compound; symmetry; system; theory; remark; result; lab value
lutetium disilicate; Fd-3m, no. 227; -; B3LYP; -; calculated Eg (direct) 7.499 eV; Lu2Si2O7 (C2/m): optical gap 7.15 eV (10 K, exciton peak in synchrotron VUV luminescence excitation)
Y3NS3; P21/c; -; r²SCAN; -; "hole mass along an axis tilted 8° from [101] 0.95 mₑ; effective hole mass parallel to b 1.9 mₑ; hole mass along an axis tilted 11° from [10−1] 6.3 mₑ"; -
rutile MoO2; P42/mnm; -; GGA-PBEsol; -; lowest zone-centre optic mode frequency (negative when imaginary) 145.7 1/cm; -
Ag8Zn2Al; C2/m, no. 12; -; r²SCAN; -; "450 nm reflectance 62 %; 550 nm reflectance 75 %; 633 nm reflectance 89 %; 650 nm reflectance 90 %"; -
CsNaHgS2; Cmme, no. 67; -; r2SCAN+rVV10; -; "shortest Hg–S bond length 2.33 angstrom; shortest Na–S bond length 2.77 angstrom; shortest Cs–S bond length 3.69 angstrom"; -
TaCu2Al; P4/mmm, no. 123; -; PET-OMat-S (machine-learned potential); -; bulk modulus B0 151 GPa; -
Rb6AlSb3; P21/m, no. 11; -; r2SCAN+SOC; The undoped crystal's own electrons and holes change the coefficient by 10 μV/K or more up to 10¹⁸ per cm³ at 600 K and up to 10¹⁹ at 900 K, and the second set's often at heavier doping and lower temperature too. Those values, of which some even have their sign reversed, hang on the gap, and on giving electrons and holes the same relaxation time. r2SCAN usually makes a gap too narrow. HSE06 gives these bands a gap of 0.89 eV; "undoped Seebeck coefficient α at 600 K (scattering rate ∝ DOS) -629 μV K⁻¹; undoped Seebeck coefficient α at 900 K (scattering rate ∝ DOS) -419 μV K⁻¹"; -
Cs2NaAs; Cmcm, no. 63; (1 0 0) slab; r2SCAN+rVV10; -; γ_surf 0.22 J m⁻²; -
Ba2UCrO6; P4/mmm, no. 123; P4/mmm configuration, 33% heteroatomic pairs; M06-SX; -; highest spin magnetic moment among all atomic sites 2.916 μ_B; -
Zn8(SeO5)(SeO4)7; P1, no. 1; -; HSE; -; volume 17.6 Å³/atom; -
Y2AlF9; P-3m1, no. 164; electrons in the conduction band; HSE06+SOC; -; "thermoelectric power at room temperature and a carrier density of 1e+18 cm⁻³ -436 μV K⁻¹; thermoelectric power at room temperature and a carrier density of 1e+19 cm⁻³ -243 μV K⁻¹; thermoelectric power at room temperature and a carrier density of 1e+20 cm⁻³ -85 μV K⁻¹"; -
Sr3ZnCoO6; C2/c, no. 15; -; HSE; -; calculated smallest direct gap 2.97 eV; -
Sr2GeSe2S2; Ama2, no. 40; calculated at 600 K; r2SCAN+rVV10; -; "frequency at 50% cumulative lattice thermal conductivity 32 1/cm; frequency at 90% cumulative lattice thermal conductivity 101 1/cm"; -
MnRh2Ga; Fm-3m, no. 225; -; r²SCAN; -; "a-axis lattice constant 6.027 angstrom; volumetric mass density 10.02 g cm⁻³; average nearest-neighbor distance 2.610 angstrom"; -
SnGe3S4; Pm; holes; HSE06+SOC; -; "maximum PF/τ at room temperature 11 ×10¹⁰ W/(m K² s); maximum PF/τ at 600 K 29 ×10¹⁰ W/(m K² s); maximum PF/τ at 900 K 44 ×10¹⁰ W/(m K² s)"; -
TiV5Mn4; P4/mmm, no. 123; -; r2SCAN+SOC; -; Ti orbital magnetic moment (spin quantization axis along c) -0.005 μ_B; -
CdZn5Se4Te2; P31m, no. 157; -; r²SCAN; -; ΔHf -0.73 eV atom⁻¹; -
Na2AgSbCl6; R3, no. 146; -; r2SCAN+SOC; -; "SOC-induced valence-band spin splitting 0.00 meV; linear-in-k valence-band spin-splitting parameter 0.07 eV Å; conduction band spin-splitting energy 9 meV; SOC-induced spin-splitting parameter α (conduction band) 0.14 eV Å"; -
ordered Ba0.5Sr0.5PtAs; P-3m1, no. 164; -; r2SCAN+rVV10; -; volume 24.4 Å³/atom; -
Cu6SnWSe8; F-43m, no. 216; fluorine-on-selenium substitution (F(Se)), Wyck. 16e, frac. coords 0.38 0.38 0.38, defect's lowest-energy growth limit; r2SCAN with HSE06 band edges; -; formation energy with the Fermi level at midgap 1.04 eV; -
FeSb2F12; P-1, no. 2; -; r2SCAN+U+rVV10 and HSE06; -; low-frequency dielectric constant 4.6; -
Ca2RhAuN; P4/mmm, no. 123; -; LDA; -; volume 17.8 Å³/atom; -
ordered Cd0.5Zn0.5GeP2; I-4, no. 82; -; r²SCAN; -; "shortest Ge–P bond length 2.33 angstrom; shortest Zn–P bond length 2.39 angstrom; shortest Cd–P bond length 2.53 angstrom"; -
HfZrO4; Pc; Al on Zr's site next to Y on Hf's site, an ordered alloy; HSE; -; "Eb (Fermi energy at mid-gap, isolated defects minus complex) -0.01 eV; Eb (Fermi energy at the conduction band edge, isolated defects minus complex) -0.01 eV; Eb (neutral pair from neutral constituents, isolated defects minus complex) 1.34 eV"; -
FeSiP6; C2/m, no. 12; (2 2 -1) slab, spin polarisation off; r²SCAN; -; γ_surf 1.15 J m⁻²; -
MgCdZn2Se4; I-42m; -; r2SCAN+D3(BJ); -; "mean electronic dielectric constant ε∞ 5.783; polarization-averaged long-wavelength refractive index 2.405"; -
CsNa4Cu3F12; Im-3, no. 204; -; r²SCAN; -; "EFG asymmetry (Cu) 0.02; absolute value of the nuclear quadrupole coupling constant of copper 81.3 MHz; highest nuclear quadrupole resonance frequency of copper 40.6 MHz; main component Vzz of the EFG tensor at F 12.7 ×10²¹ V/m²; EFG asymmetry (F) 0.22"; -
Zr2TiIr3; Imma, no. 74; iridium-193 Mössbauer spectra; r²SCAN; -; site-averaged isomer shift δIS (rel. to Ir metal) 1.19 mm/s; -
K2Pu2O7; C2/c; -; r²SCAN; -; "highest phonon frequency ω_max 818 1/cm; maximum longitudinal phonon frequency at the Gamma point 817 1/cm; phonon band centre 278 1/cm; Debye temperature from the first moment of the phonon density of states 533 K; width of the largest phonon bandgap 39 1/cm; zero-point energy (ZPE) 51.7 meV per atom"; -
Ba2IrO6; P63mc, no. 186; -; r²SCAN; -; calculated band gap 0.00 eV; -
In2AlAsSe3; P1, no. 1; -; HSE; -; calculated smallest direct gap 1.65 eV; -
Sc3RuAl3Ge2; P-62m, no. 189; -; r²SCAN; metallic, and in good metals electrons carry most of the heat; "B/G 1.38; compressional wave velocity 6.70 km s⁻¹; vt 4.06 km s⁻¹; mean sound velocity vm 4.49 km s⁻¹; Debye temperature θD 516 K; minimum lattice thermal conductivity 1.2 W m⁻¹ K⁻¹"; -